First-principles data

| compound | space group | case | observed | method | remark | result |
|---|---|---|---|---|---|---|
| Au$_{2}$HfPt$_{5}$ | I4/mmm | - | - | r2SCAN | - | density of states at the Fermi level with spin-orbit coupling 0.57 per eV per atom |
| CsP$_{7}$ | Pbcm | - | - | r2SCAN+rVV10 | - | phonon cutoff frequency 488 cm-1; ⟨ω$_{ph}$⟩ 255 cm-1; first-moment Debye temperature 488 K; width of the widest forbidden frequency range between phonon bands 29 cm-1; zero-point vibrational energy 47.3 meV/atom; c$_{v}$ at 298 K 0.487 J/g·K |
| Ca2Cu3 | Cmce | - | - | r2SCAN | metallic, and in good metals electrons carry most of the heat | Pugh's ratio B/G 2.39; longitudinal sound velocity 4.43 km s⁻¹; shear wave velocity 2.30 km s⁻¹; mean sound speed 2.57 km s⁻¹; Debye temperature θ$_{D}$ 283 K; minimum lattice thermal conductivity 0.69 W m⁻¹ K⁻¹ |
| trivanadium heptoxide | P4/nmm | - | V3O7 (C2/c): formation enthalpy -2327.9 kJ/mol (298 K) | r2SCAN | - | enthalpy of formation -2.53 eV/atom |
| ScMoGe | P4/nmm | - | - | r2SCAN | - | product of resistivity and electron mean free path along the least favourable axis 19.1 ×10⁻¹⁶ Ω m² |
| As$_{4}$Ba$_{3}$Si$_{2}$ | C2/c | holes | - | HSE06+SOC | - | thermopower S with 1e+18 carriers/cm³ at 600 K 706 uV/K; thermopower S with 1e+19 carriers/cm³ at 600 K 507 uV/K; thermopower S with 1e+20 carriers/cm³ at 600 K 310 uV/K; thermopower S with 1e+21 carriers/cm³ at 600 K 121 uV/K |
| antifluorite potassium hexabromorhenate(IV) | - | - | - | r2SCAN+rVV10 | - | largest sphere-integrated spin magnetisation 1.96 Bohr magnetons |
| Bi$_{4}$F$_{13}$Tl | I$\bar{4}$ | - | - | r2SCAN shifted to the HSE06 gap+SOC | - | refractive index at 589 nm (E ⊥ c) 1.89; RI at 589 nm (along c) 1.90 |
| FeRu$_{3}$Sc$_{4}$ | I4/mmm | - | - | r2SCAN+SOC | - | magnetocrystalline anisotropy K 0.17 MJ/m³; magnetic anisotropy energy (MAE) 0.14 meV per magnetic atom |
| α-TeO2 | P41212 | (100) surface, 9.7 Å film | - | LDA | - | surface ionisation energy 6.01 eV |
| FePZr$_{2}$ | Amm2 | - | - | r2SCAN | - | EFG tensor eigenvalue V$_{zz}$ for Fe 2.90 ×10²¹ V/m²; (V$_{xx}$ − V$_{yy}$)/V$_{zz}$ at the Fe site 0.76; EFG tensor eigenvalue V$_{zz}$ for P 0.98 ×10²¹ V/m²; (V$_{xx}$ − V$_{yy}$)/V$_{zz}$ at the P site 0.96 |
| CSc$_{4}$Si$_{2}$ | C2/m | - | - | r2SCAN | - | elastic stiffness C11 123 GPa; elastic stiffness C12 80.9 GPa; elastic stiffness C13 71.7 GPa; elastic stiffness C22 157 GPa; elastic stiffness C23 72.4 GPa; elastic stiffness C33 208 GPa |
| Ra3Am2O5Te | Pmmm | - | - | r2SCAN shifted to the HSE06 gap | - | refractive index in the long-wavelength limit 2.10; clamped-ion dielectric permittivity ε(∞) 4.42; real part of the complex refractive index at 589 nm 2.17; long-wavelength Δn 0.060; birefringence at 589 nm 0.076; photon energy at which the direct absorption coefficient reaches 1 μm⁻¹ 3.09 eV |
| GaRuV$_{4}$ | P4/mmm | - | - | r2SCAN | - | G 111 GPa; Young's modulus 278 GPa; lateral contraction ratio ν 0.25; mass per unit volume 7.60 g/cm3; bulk modulus of elasticity 184 GPa; universal anisotropy index A^U 0.21 |
| AgCoTeO6 | Cc | - | - | r2SCAN+U | - | Te 5p orbital occupancy per atom 1.2; centroid of the occupied Te 5p PDOS (E$_{VBM}$ = 0) -5.83 eV; O 2p orbital occupancy per atom 4.9; centroid of the occupied O 2p PDOS (E$_{VBM}$ = 0) -3.24 eV |
| Al$_{2}$MoTi$_{2}$ | C2/m | - | - | r2SCAN | - | electron-phonon coupling constant λ 0.454; conduction-electron mean free path at room temperature 3.731 nm |
| CuNiSb$_{2}$ | Pmma | - | CuNiSb2 (P-3m1): volume 18.26 Å³/atom (diffraction) | r2SCAN | - | average volume per atom 18.2 Å³/atom |
| B$_{2}$MnTa$_{2}$ | P4/mbm | - | - | r2SCAN | - | log-log slope of magnetic moment versus volume 8.08; bulk modulus of elasticity 255 GPa |
| Ni$_{4}$O$_{15}$Sr$_{8}$ | Pmmm | - | - | r2SCAN | - | mass per unit volume 5.51 g/cm3; energy above the lowest-energy combination of other phases 30 meV/atom; cohesive energy 5.06 eV/atom; N(E$_{F}$) 0.24 per eV per atom |
| As$_{2}$IrLa | R$\bar{3}$m | (11$\bar{2}$0) surface plane, slab thickness = 4.1 Å | - | r2SCAN+SOC | - | density of states within about 0.2 eV of the Fermi energy 0.745 states/eV per atom |
| MnOTi$_{3}$ | Pm$\bar{3}$m | - | - | r2SCAN | - | mass per unit volume 5.18 g/cm3; energy above the lowest-energy combination of other phases 36 meV/atom; cohesive energy 5.23 eV/atom; N(E$_{F}$) 0.81 per eV per atom |
| B19 IrW | - | - | - | r2SCAN | - | net spin moment 0.00 μB/atom |
| In$_{2}$Mg$_{3}$Sc$_{4}$ | P$\bar{3}$m1 | - | - | r2SCAN | - | spectral reflectance R(λ) at 450 nm 46 %; spectral reflectance R(λ) at 550 nm 53 %; spectral reflectance R(λ) at 633 nm 59 %; spectral reflectance R(λ) at 650 nm 59 % |
| NaBr(110) deposited on La$_{2}$O$_{2}$Te(103) | - | - | - | r2SCAN+rVV10 | - | work of separation 0.580 J m-2; smallest cross-interface atomic separation 2.34 Å; interface dipole -0.162 eV |
| As$_{3}$Ba$_{2}$Zn$_{2}$ | C2/m | - | - | r2SCAN | - | net spin moment 0.00 μB/atom |
| AlB$_{4}$Mo | P6/mmm | under uniaxial strain of -0.8% in the [1$\bar{1}$00] direction | - | r2SCAN | - | lowest zone-center optical phonon frequency (negative if imaginary) 141.6 cm-1 |
| CsSe$_{3}$TbZn | Cmcm | Ba atom occupying a Cs lattice site, defect formation energy minimized over growth conditions | - | r2SCAN+rVV10 with HSE06 band edges | - | formation energy (E$_{F}$ = E$_{g}$/2) 0.44 eV |
| Gd$_{3}$NOSe$_{2}$ | C2/m | - | - | r2SCAN | - | enthalpy of formation -2.51 eV/atom |
| CaAu2Zn2Ga2 | R-3m | - | - | r2SCAN | - | free-carrier plasma energy without interband screening 6.13 eV; lowest principal unscreened plasma frequency 4.64 eV; lowest plasmon energy ħω_pl 12.75 eV; LSPR quality factor −ε′/ε″ (λ = 633 nm) 0.85; solar absorptance of an opaque sample 30 %; fraction of daylight transmitted by a 10-nm-thick film 35 % |
| lutetium pyrosilicate | P2$_{1}$/c | - | - | r2SCAN | - | hole band mass in a direction inclined at 23° to [001] 1.6 m0; hole mass 23° off the bc-plane normal 4.6 m0; hole effective mass along the b axis 5.4 m0 |
| Ni$_{2}$PtRb$_{2}$S$_{4}$ | Fmmm | - | - | HSE06 | - | calculated energy band gap 2.23 eV |
| AsTiV | Pnma | - | - | r2SCAN | - | C$_{abs}$/V of a small sphere in water (400–700 nm) 14 μm²/μm³; C$_{abs}$/V of a small sphere in water (700–1350 nm) 4.7 μm²/μm³ |